Sc4HfN4 in R-3m was studied in PBEsol + spin-orbit coupling, where its superconducting T_c for a Coulomb pseudopotential of 0.10 equals 0.57 K and its superconducting T_c for a Coulomb pseudopotential of 0.16 equals 0.00 K.
Cu4LaBa2O8 in Cmmm, orthorhombic was studied in r2SCAN, where its n(Ba 5p) per atom summed over filled states equals 5.9, its band center ε_5p − E_F of occupied Ba states equals -11.29 eV, its n(La 5d) per atom summed over filled states equals 1.2, its band center ε_5d − E_F of occupied La states equals -3.37 eV, its n(La 4f) per atom summed over filled states equals 0.3 and its band center ε_4f − E_F of occupied La states equals -2.12 eV.
Within r2SCAN, PbCu2Te2O6Cl2 in P21, monoclinic is found to have a hole effective mass at 9° from the c axis of 22 mₑ, a m_h* (∥ b) of 34 mₑ and a valence-band hole effective mass at an angle of 9° to the reciprocal axis a* of 48 mₑ.
CuInSeS in I212121 was studied in r2SCAN, where its shear elastic modulus equals 25 GPa and its modulus of elasticity in tension equals 67 GPa.
Within r²SCAN+D3(BJ)-ATM, CB4Cl6O in R3m, rhombohedral (1 GPa) is found to have an average volume per atom of 19.8 A^3/atom. As measured, CB4Cl6O (R3m) at ambient pressure has a volume of 22.69 Å³/atom (292 K, diffraction).
Within r²SCAN+rVV10, non-crystalline Ge-S-Se (32 at.% S and 28 at.% Se, balance Ge) (remark: a learned potential made the glass; this method failed its lab check; its conductivities tend to be low) is found to have a thermal conductivity at 100 K from Allen-Feldman theory of 0.170 W/m-K, a thermal conductivity at 150 K from Allen-Feldman theory of 0.186 W/m-K, a thermal conductivity at 200 K from Allen-Feldman theory of 0.194 W/m-K, a thermal conductivity at 250 K from Allen-Feldman theory of 0.198 W/m-K, a thermal conductivity at 400 K from Allen-Feldman theory of 0.203 W/m-K and a thermal conductivity at 500 K from Allen-Feldman theory of 0.204 W/m-K.
FeAl6(001) grown on ZnSiN2(100) was studied in r²SCAN+rVV10, where its shortest nearest-neighbor distance across the interface equals 1.81 Å and its interfacial dipole equals -0.391 eV.
Ir3Ni2Y in P6/mmm, hexagonal was studied in r2SCAN, where its n(Y 4d) per atom summed over filled states equals 2.1, its band center ε_4d − E_F of occupied Y states equals -2.89 eV, its n(Ni 3d) per atom summed over filled states equals 8.8, its band center ε_3d − E_F of occupied Ni states equals -1.96 eV, its n(Ir 5d) per atom summed over filled states equals 8.0 and its band center ε_5d − E_F of occupied Ir states equals -3.32 eV.
GaZnMn4N2 in P-6m2, hexagonal was studied in r2SCAN, where its mean density of states in a window of roughly ±0.2 eV centred on E_F equals 0.446 states/eV per atom, its spin polarisation near the Fermi level equals -0.51 % and its maximum site-projected spin moment equals 3.119 Bohr magnetons.
Within PET-OMat-S (machine-learned potential), a neutral Ag interstitial (Ag_{i}) in ZnAgCaSi2 in I-4m2, tetragonal (25-atom supercell, referenced to the pure elements) is found to have a formation enthalpy of 2.26 eV.
Conduction electrons in Tl3SbS4 in P-1, triclinic was studied in r²SCAN + spin-orbit coupling, where its max. power factor/τ (T = 300 K) equals 5.0 ×10¹⁰ W/(m K² s), its max. power factor/τ (T = 600 K) equals 14 ×10¹⁰ W/(m K² s) and its max. power factor/τ (T = 900 K) equals 21 ×10¹⁰ W/(m K² s).
Electrons in La3AgO6 in P2/m was studied in r²SCAN + spin-orbit coupling, where its Seebeck coefficient α for a doping density of 1e+18/cm³ at 300 K equals -615 μV K⁻¹, its Seebeck coefficient α for a doping density of 1e+19/cm³ at 300 K equals -418 μV K⁻¹, its Seebeck coefficient α for a doping density of 1e+20/cm³ at 300 K equals -224 μV K⁻¹ and its Seebeck coefficient α for a doping density of 1e+21/cm³ at 300 K equals -57 μV K⁻¹.
Within Stillinger-Weber (force field), Zn2HgCd5S8 in P3m1, trigonal is found to have a frequency of the lowest Γ-point optical mode (negative values denote imaginary frequencies) of 29.31 1/cm.
Cd2Hg2S3Te in P4mm, tetragonal was studied in MACE-MPA-0 (machine-learned potential) (remark: without LO-TO splitting), where its top zone-centre optical mode equals 269 1/cm.
Within r²SCAN shifted to the HSE06 gap, Ba3Si4P6 in P21/m, monoclinic is found to have a calculated offset of the absorption onset above the band gap of 0.90 eV, an optical absorption edge at 10 μm⁻¹ (direct transitions only) of 2.72 eV, an optical absorption coefficient for vertical transitions at a wavelength of 589 nm of 1.9 per μm and an ideal solar cell efficiency η (thickness L = 0.5 μm, direct absorption) of 12.0 %.
NpIn2CsBr6 in R3, rhombohedral was studied in r²SCAN+U, where its volume magnetization μ_0M equals 0.11 T.
a film of CdGeAs2(110) on InGaAs2(112) [zincblende (110)], lattice match 2 was studied in HSE06 (remark: not checked against measurements), where its valence band offset ΔE_v (positive if lower in InGaAs2) equals -0.02 eV and its conduction band offset ΔE_c (positive if lower in InGaAs2) equals -0.15 eV.
AgK2CsI4 in Cmcm, orthorhombic was studied in r²SCAN+rVV10, where its n(Cs 5p) per atom summed over filled states equals 6.0, its Cs 5p-band center vs. VBM (occupied states) equals -7.48 eV, its n(K 3p) per atom summed over filled states equals 6.0, its K 3p-band center vs. VBM (occupied states) equals -12.58 eV, its n(Ag 4d) per atom summed over filled states equals 10 and its Ag 4d-band center vs. VBM (occupied states) equals -2.51 eV.
Within r2SCAN, WAlYO6 in P-31c, trigonal is found to have a basal-plane hole effective mass of 4.6 mₑ and a m_h* (∥ c) of 1.8 mₑ.
Within PET-OMat-S (machine-learned potential), PdZr4Si4 in C2/m, monoclinic is found to have a frequency of the lowest Γ-point optical mode (negative values denote imaginary frequencies) of 115.0 1/cm.
Within r2SCAN, Al3Cu4 in R-3, rhombohedral is found to have a mean imaginary dielectric constant ε₂ due to interband transitions at wavelengths of 800 to 2500 nm of 20.
Within r2SCAN, RuNiNb6 in I4/mmm, tetragonal is found to have a N(E_F) of 1.11 per eV per atom.
Rb3Se2S in P-62m, hexagonal was studied in HSE06, where its calculated E_g (direct) equals 2.18 eV and its calculated energy gap including spin-orbit interaction equals 1.79 eV.
Within r²SCAN+rVV10, SnHgTl2S4 in I-42m, tetragonal is found to have a n(Tl 6s) per atom summed over filled states of 1.8, a Tl 6s-band center vs. VBM (occupied states) of -4.43 eV, a n(Tl 6p) per atom summed over filled states of 1.0, a n(Hg 5d) per atom summed over filled states of 10, a Hg 5d-band center vs. VBM (occupied states) of -6.67 eV and a n(Sn 5s) per atom summed over filled states of 1.2.